Computed values

Task: estimate the r2SCAN result for 76.5TiO$_{2}$·23.5Ta$_{2}$O$_{5}$ glass (remark: a learned potential made the glass).
Answer: low-frequency dielectric constant 26.311

Task: estimate the r2SCAN+rVV10 with HSE06 band edges result for the WC-type ZrTe(10$\bar{1}$0)/tetragonal ZnSnP$_{2}$(110) interface (remark: this method failed a lab check: a barrier's change between two metals on one substrate).
Answer: n-type Schottky barrier 0.76 eV and p-type Schottky barrier 0.95 eV

Q: What does r2SCAN give for BeMg$_{4}$Si$_{10}$O$_{25}$ (P2/c, no. 13)?
A: The atomic volume is 14.0 Å³ per atom.

Task: estimate the r2SCAN+rVV10 result for the tetragonal SrHBr(001)/tetragonal SnO$_{2}$(100) interface.
Answer: work of interfacial separation 0.230 J/m², minimum distance across the interface d$_{min}$ 2.87 angstrom and interface dipole barrier -0.314 eV

Q: What does r2SCAN give for CoHfAs (P4/nmm, no. 129)?
A: The enthalpy of formation is -0.73 eV per atom.

Q: What does r2SCAN give for a crystalline ZrN/amorphous Al$_{2}$O$_{3}$ gate stack, interfacial oxygen 4.5 nm⁻² (remark: a learned potential made the glass; this method failed its lab check)?
A: The effective gate work function φ$_{m}$,eff is 4.452 eV.

Task: estimate the r2SCAN with HSE06 band edges result for $\mathrm{Ga_{Al}}$ in chalcopyrite Ga$_{0.5}$Al$_{0.5}$As (in the growth that favours it most).
Answer: defect formation energy with E$_{F}$ halfway between the VBM and CBM -0.01 eV

Task: estimate the r2SCAN result for AlMn$_{4}$W (F$\bar{4}$3m, no. 216).
Answer: NN Mn–Mn separation 2.36 angstrom, nearest-neighbour Mn–Al distance 2.79 angstrom and nearest-neighbour W–Mn distance 2.79 angstrom

Task: estimate the r2SCAN+rVV10 result for PaSc$_{2}$Cs$_{3}$Se$_{6}$ (C2/m, no. 12).
Answer: magnitude of m$_{s}$(Pa) with SOC 0.95 μ_B

Task: estimate the r2SCAN result for Y$_{5}$Ge$_{4}$ (Cmce, no. 64).
Answer: Im ε$_{inter}$ at ħω = 0.5 eV 22, Im ε$_{inter}$ at ħω = 0.75 eV 23, Im ε$_{inter}$ at ħω = 1 eV 26, Im ε$_{inter}$ at ħω = 1.25 eV 22, Im ε$_{inter}$ at ħω = 1.5 eV 18 and Im ε$_{inter}$ at ħω = 2 eV 14

Task: estimate the r2SCAN result for Al$_{2}$Ni$_{9}$Ti (P4/mmm, no. 123).
Answer: log-log slope of magnetic moment versus volume 1.30 and K 206 GPa

Q: What does r2SCAN+D3(BJ) give for beta-acetonitrile (C$_{2}$H$_{3}$N)?
A: The atomic volume is 9.5 Å³ per atom.
Measurements on it find a volume of 10.74 Å³/atom (206 K, diffraction).

Task: estimate the r2SCAN+rVV10 result for BiHgO2Cl (P21/m).
Answer: atomic volume 19.2 Å³ per atom

Q: What does r2SCAN+rVV10 with HSE06 band edges give for tetragonal AlInP$_{2}$(001) [zincblende (100)] on a monoclinic Al$_{2}$O$_{3}$(100) substrate?
A: The band offset VBM(film) − VBM(substrate) is 3.20 eV and the band offset CBM(film) − CBM(substrate) is -1.25 eV.

Q: What does r2SCAN give for SnCa$_{2}$GeSe$_{4}$ (P2/m, no. 10)?
A: The computed E$_{g}$ (direct) is 1.229 eV.

Task: estimate the r2SCAN result for Zr2GeTe (R3m).
Answer: atomic volume 22.7 Å³ per atom